Computed values

With r²SCAN, we obtain for SrMnOS in Cmc21 an avg. Bader charge (Sr) of 1.56 e, an avg. Bader charge (Mn) of 1.29 e, an avg. Bader charge (O) of -1.42 e and an avg. Bader charge (S) of -1.42 e.
With HSE, we obtain for Zr on La's site in Ba2LaTaO6 in C2/m (remark: further charges may be stable) an ε(+1/0) − Ev of 5.10 eV and a donor ionization energy (+1/0) of 0.00 eV.
With r²SCAN, we obtain for SrIr2O6 in P-31m a magnetic moment per atom of 0.2 μB/atom.
With r²SCAN, we obtain for Sc4GeSe3 in I4/mmm an intraband plasma frequency of 4.16 eV, a root mean square (RMS) electron velocity on the Fermi surface of 5.74 ×10⁵ m/s, a product of resistivity and mean free path of 17.0 ×10⁻¹⁶ Ω m², a lowest free-carrier plasma energy of 3.50 eV, a plasma frequency along the direction where it is highest of 4.45 eV and an electrical resistivity times electron mean free path (ρ·λ) for transport along the best axis of 15.2 ×10⁻¹⁶ Ω m².
With r2SCAN with HSE06 band edges, we obtain for B vacancy in w-BN in P63mc (in the growth that favours it most) an E_f(q = +3, EF = E_VBM) of 5.05 eV, an E_f(q = -2, EF = E_VBM) of 11.18 eV and an E_f(q = -3, EF = E_VBM) of 14.88 eV.
Calculations on AgCuTiTe3 in C2/m with r2SCAN+rVV10 yield a formation energy per atom of -0.4 eV/atom.
With rVV10, we obtain for Cu2TeBr6 in R-3 a frequency of the lowest Γ-point optical mode (negative values denote imaginary frequencies) of 41.99 cm⁻¹.
Calculations on LiCuO in I4/mmm with r2SCAN+U+rVV10 yield a volume of 11 Å³ per atom. In the lab, LiCuO (I4/mmm) shows a volume of 11.50 Å³/atom (diffraction).
Calculations on cubic GaSb (110)/tetragonal Nd2O2Te (103) with r2SCAN+rVV10 yield an interface separation energy of 0.648 J m⁻², a shortest film–substrate distance of 1.99 Å and an interfacial dipole energy of 1.27 eV.
Calculations on the (1 0 0) face of SrLaAuTe2S in Cmcm (SrLaAuTe2S termination above SrLaAuTe2S) with r2SCAN+rVV10 yield a surface formation energy of 0.8 J m⁻².
Calculations on Ta6Co7 μ phase (double counting: fixed, bands: pbesol, kelvin: 600) with PBEsol+DMFT at 600 K with a fixed double counting yield a DMFT magnetic-ion character of the band-edge states (lesser of the two edge values, 0 if there is no gap or a broad band defines it) of 0.00 %.
Calculations on CaVO3 in C2/c with r2SCAN+U yield a formation energy relative to the convex hull of 12 meV/atom and a density of 4.29 g/cm3. When CaVO3 (perovskite type, Pnma) is measured, the density is 4.291 g/cm³ (X-ray cell volume).